{"compound": "PdCuAuZn", "space_group": "F-43m", "method": "DFT (r2SCAN)", "reflectance (λ = 450 nm) [%]": 48, "reflectance (λ = 550 nm) [%]": 61, "reflectance (λ = 633 nm) [%]": 68, "reflectance (λ = 650 nm) [%]": 69}
{"compound": "h-BN", "space_group": "P63/mmc", "system": "B on N's site next to C on N's site", "method": "hybrid DFT (HSE06)", "remark": "B_N(+1) may not be converged", "E_b ((B_N–C_N)¹⁺ formed from B_N¹⁺ + C_N⁰, energy cost of separating the pair) [eV]": 2.01}
{"compound": "Ga₂Sc₂Y", "space_group": "P4/mbm, #127", "method": "DFT (r2SCAN)", "E_form [eV atom⁻¹]": -0.54}
{"compound": "C54 TiGe2", "space_group": "Fddd", "system": "(010) surface, 10.7 Å film", "method": "WC", "near-Fermi-level density of states (DOS, window half-width ≈ 0.2 eV) [states/eV per atom]": 0.523}
{"compound": "VCsBr₃", "space_group": "P6₃/mmc, #194", "system": "calculated at 300 K", "method": "r²SCAN+U+rVV10", "κ_lat [W m⁻¹ K⁻¹]": 1.0, "lattice thermal conductivity κ_l in the absence of isotopic disorder [W m⁻¹ K⁻¹]": 1.0, "lattice thermal conductivity of a polycrystal with 100 nm grains [W m⁻¹ K⁻¹]": 0.94, "lattice thermal diffusivity α_L [mm²/s]": 0.81, "volumetric heat capacity at constant volume [MJ/(m³ K)]": 1.29, "C_v-weighted anharmonic phonon linewidth as % of frequency": 3.2}
{"compound": "Cu2MgO4", "space_group": "I41/amd", "method": "DFT (r2SCAN)", "electron eff. mass (ab plane) [m_0]": 1.0, "electron mass parallel to the c-axis [m_0]": 43}
{"compound": "Ca6Si2O", "space_group": "Fm-3m", "method": "r²SCAN + spin-orbit coupling", "remark": "The undoped crystal's own electrons and holes change the coefficient by 10 μV/K or more up to 10¹⁹ per cm³ at 600 K and up to 10²⁰ at 900 K, and the second set's often at heavier doping and lower temperature too. Those values, of which some even have their sign reversed, hang on the gap, and on giving electrons and holes the same relaxation time. r2SCAN usually makes a gap too narrow. HSE06 gives these bands a gap of 0.73 eV", "S (undoped, 300 K) [μV K⁻¹]": -624, "S (undoped, 600 K) [μV K⁻¹]": -316, "S (undoped, 900 K) [μV K⁻¹]": -223}
{"compound": "SrSO₄", "space_group": "I4₁/a, #88", "expt.": "SrSO4 (Pnma): volume = 12.83 Å³/atom (diffraction)", "method": "DFT (r2SCAN)", "atomic volume [Å3/atom]": 12.8}
{"compound": "Sn₂CaN₂", "space_group": "R3̄m, #166", "system": "(0001) face, outermost layer Sn, subsurface N, from the bulk band edges", "method": "r²SCAN+rVV10", "E_vac − E_VBM [eV]": 5.47}
{"compound": "ZnO₂", "space_group": "Pa3̄, #205", "system": "(110) face, outermost layer O, subsurface Zn₂O₂, from the bulk band edges", "method": "hybrid DFT (HSE06)", "E_vac − E_VBM [eV]": 6.78}
{"compound": "Zn₂Zr", "space_group": "P6₃/mmc, #194", "expt.": "Zn2Zr (cubic, Fd-3m): density = 7.16 g/cm³", "method": "DFT (r2SCAN)", "density ρ [g/cm3]": 7.40, "E_hull (compound itself excluded from the hull) [meV per atom]": 9, "cohesive energy [eV atom⁻¹]": 3.23}
{"compound": "Bi₂Ru", "space_group": "Pnnm, #58", "method": "hybrid DFT (HSE06)", "remark": "doubtful", "calculated energy band gap [eV]": 0.34}
{"compound": "Au₆Sr₂SiAs", "space_group": "Pmmn, #59", "method": "DFT (r2SCAN)", "plasma frequency [eV]": 3.52, "r.m.s. Fermi speed [×10⁵ m/s]": 5.23, "interconnect figure of merit ρλ [×10⁻¹⁶ Ω m²]": 23.0, "lowest free-carrier plasma energy [eV]": 2.53, "plasma frequency along the direction where it is highest [eV]": 4.43, "figure of merit ρλ along the optimal transport axis [×10⁻¹⁶ Ω m²]": 16.9}
{"compound": "Pt₂Rh₉Fe", "space_group": "P4/mmm, #123", "method": "DFT (r2SCAN)", "local magnetic moment on Fe [μ_B]": 3.39}
{"compound": "LiKSb₂Se₄", "space_group": "Cmcm, #63", "method": "r²SCAN+rVV10", "Se 4p-band center vs. VBM (occupied states) [eV]": -2.60}
{"compound": "PbFCl-type LaSeF", "method": "DFT (r2SCAN)", "electron DOS effective mass [m_0]": 0.54, "electron effective density of states (Nc) at 300 K [cm⁻³]": 1e+19, "CB1–CB2 separation [eV]": 0.89, "hole eff. mass [m_0]": 0.85, "density-of-states mass m_d* for holes [m_0]": 2.1, "effective valence band density of states (300 K) [cm⁻³]": 7.4e+19}
{"compound": "I-42d AgAlSe2(101) on P-4m2 AlInAs2(100) [zincblende (110)]", "method": "r²SCAN+rVV10 with HSE06 band edges", "valence band discontinuity ΔE_v (positive if higher in AgAlSe₂) [eV]": -0.66, "conduction band discontinuity ΔE_c (positive if higher in AgAlSe₂) [eV]": 0.26}
{"compound": "beta-CrPO4", "space_group": "Cmcm", "method": "r²SCAN+U", "E(VB) − E(VB−1) in the spin channel of the valence-band maximum [eV]": 0.00}
{"compound": "Bi15Po2O16Cl15", "space_group": "P4mm", "method": "HSE06+D3", "density ρ [g/cm3]": 8.25, "E_hull (compound itself excluded from the hull) [meV per atom]": 46}
{"compound": "Nb contact to GaP(110)", "method": "DFT (r2SCAN)", "γ_int [J/m²]": -0.252}
{"compound": "Al₄CuPt₃Th₂", "space_group": "P4̄m2, #115", "method": "DFT (r2SCAN)", "electron occupation of the 3d subshell per copper atom": 9.7, "occupied Cu 3d band centre relative to E_F [eV]": -3.37, "electron occupation of the 3p subshell per aluminum atom": 2.2, "occupied Al 3p band centre relative to E_F [eV]": -3.09}
{"compound": "C₁₆H₈Br₄I₃S₁₂", "space_group": "P1̄, #2", "method": "r²SCAN+rVV10", "C 2p PDOS at E_F (states/eV/C atom)": 0.11, "H 1s PDOS at E_F (states/eV/H atom)": 0.002, "S 3p PDOS at E_F (states/eV/S atom)": 0.27, "I 5p PDOS at E_F (states/eV/I atom)": 0.005, "Br 4p PDOS at E_F (states/eV/Br atom)": 0.031}
{"compound": "BeCdSi2As4", "space_group": "I-4", "system": "-0.75% uniaxial strain along [001]", "method": "DFT (r2SCAN)", "lowest zone-centre optic mode frequency (negative when imaginary) [cm⁻¹]": 78.24}
{"compound": "TiSnO4", "space_group": "Cm", "method": "DFT (r2SCAN)", "mean Bader charge on titanium atoms [e]": 2.38, "mean Bader charge on tin atoms [e]": 2.62, "mean Bader charge on oxygen atoms [e]": -1.25}
{"compound": "Rb2PaO4", "space_group": "I4/mmm", "method": "DFT (r2SCAN)", "mean Bader charge on rubidium atoms [e]": 0.86, "mean Bader charge on protactinium atoms [e]": 2.94, "mean Bader charge on oxygen atoms [e]": -1.16}
{"compound": "RbGeI₃", "space_group": "R3m, #160", "method": "r²SCAN+rVV10", "E_form [eV atom⁻¹]": -0.72}
{"compound": "Zn₅Ni₆Si", "space_group": "Immm, #71", "method": "DFT (r2SCAN)", "ε″ (interband, 0.5 eV)": 51, "ε″ (interband, 0.75 eV)": 47, "ε″ (interband, 1 eV)": 22, "ε″ (interband, 1.25 eV)": 18, "ε″ (interband, 1.5 eV)": 18, "ε″ (interband, 2 eV)": 13}
{"compound": "InCdLaSr", "space_group": "F4̄3m, #216", "method": "LDA (VWN)", "near-Fermi-level density of states (DOS, window half-width ≈ 0.2 eV) [states/eV per atom]": 0.698, "avg. Fermi velocity v_F [10⁵ m/s]": 3.397}
{"compound": "In₃Au₂AgCa₃", "space_group": "P6̄2m, #189", "method": "DFT (r2SCAN)", "remark": "metallic, and in good metals electrons carry most of the heat", "K/G": 2.53, "longitudinal wave velocity [km s⁻¹]": 3.48, "transverse sound velocity [km s⁻¹]": 1.77, "average sound velocity [km s⁻¹]": 1.98, "T_D [K]": 205, "lower limit of lattice thermal conductivity [W m⁻¹ K⁻¹]": 0.47}
{"compound": "InAuPd₂", "space_group": "Pmma, #51", "method": "DFT (r2SCAN)", "ratio of absorption cross-section to particle volume for a small sphere suspended in water at wavelengths of 400 to 700 nm [μm²/μm³]": 22, "ratio of absorption cross-section to particle volume for a small sphere suspended in water at wavelengths of 700 to 1350 nm [μm²/μm³]": 5.5}
{"compound": "Li2ZnSnSe4", "space_group": "Pc", "system": "Li vacancy, site 2a at 0.25 0.34 0.76", "method": "r²SCAN with HSE06 band edges", "remark": "further charges may be stable", "trap level E_t − E_v (1-/0) [eV]": 0.73, "trap depth E_c − E_t (1-/0) [eV]": 1.85}
{"compound": "C₂₆H₂₆N₂S₄", "space_group": "P1, #1", "method": "hybrid DFT (HSE06)", "calculated minimum vertical gap between the valence and conduction bands [eV]": 2.12, "calculated band gap including spin-orbit coupling [eV]": 2.12}